Calculations on a (110)-oriented surface of Ba₃Pt₂O₇ (barium platinum oxide) [Cc] (terminated by 4 O, with Pt beneath) with r2SCAN yield an electron work function of 4.83 eV.
With PBEsol, we obtain for FePd₃B₄ (iron palladium boride) [Pmm2] (↑↑ spin arrangement) a lattice parameter a of 3.079 angstrom, a b of 3.208 angstrom, a c of 7.729 angstrom, a density ρ of 9.100 g/cm³ and an avg. NN distance rNN of 2.020 angstrom.
With r2SCAN, we obtain for AtCa₂N [R-3m] a root-mean-square displacement of Ca along one axis at 0 K of 0.051 angstrom, a root-mean-square displacement of N along one axis at 0 K of 0.065 angstrom and a root-mean-square displacement of At along one axis at 0 K of 0.036 angstrom.
With r2SCAN, we obtain for Hf2PdP2 [P63/mmc] a real relative permittivity (n² − k²) at 633 nm of 3.7 and an ε″(633 nm) of 20.
As measured, NiTe2 (P-3m1) has a bulk modulus of 53.3 GPa (synchrotron powder XRD at room temperature). Calculations on CdI2-type nickel ditelluride with r²SCAN+rVV10 yield a bulk modulus B0 of 55 GPa.
With r2SCAN, we obtain for Ni8In2Bi [P4/mmm] a n(Ni 3d) per atom summed over filled states of 8.9, a mean energy of the filled nickel 3d states measured from the Fermi level of -1.69 eV, a n(In 5s) per atom summed over filled states of 1.3, a mean energy of the filled indium 5s states measured from the Fermi level of -6.83 eV, a n(In 5p) per atom summed over filled states of 2.5 and a mean energy of the filled indium 5p states measured from the Fermi level of -4.02 eV.
Calculations on a native Ti interstitial (Tiᵢ) in beta-barium orthotitanate with r²SCAN with HSE06 band edges yield a number of unpaired electrons per defect of charge +4 of 0.00, a number of unpaired electrons per defect of charge +3 of 1 and a number of unpaired electrons per defect of charge +2 of 2.
With r²SCAN + spin-orbit coupling, we obtain for free holes in Mg₅CdO₆ (magnesium cadmium oxide) [C2/m] a (S²σ/τ)_max at T = 300 K of 7.3 ×10¹⁰ W/(m K² s), a (S²σ/τ)_max at T = 600 K of 20 ×10¹⁰ W/(m K² s) and a (S²σ/τ)_max at T = 900 K of 33 ×10¹⁰ W/(m K² s).
With r2SCAN, we obtain for WFePt₂ intermetallic [Pmmm] a Vzz(Fe) of -6.20 ×10²¹ V/m² and an electric field gradient asymmetry η at the iron nucleus of 0.70.
Calculations on the (103) surface of Gd2BiO2 [I4/mmm] (ending in O over Gd2Bi) with r2SCAN yield a Gd magnetic moment (topmost sites, within atomic spheres) of 6.83 μB.
With r²SCAN with HSE06 band edges, we obtain for N on O's site in Al4B6O15 [R3] (site 9b at 0.15 0.12 0.86) (remark: further charges may be stable) a number of unpaired electrons per defect of charge 0 of 1 and a number of unpaired electrons per defect of charge -1 of 0.00.
Calculations on Zr substituting for Sc (Zr(Sc)) in Sc₃Pt₃CuGe₂ (scandium platinum copper germanide) [P31m] (1/9 substitution) with r2SCAN yield a substitution energy E_sub of 0.29 eV.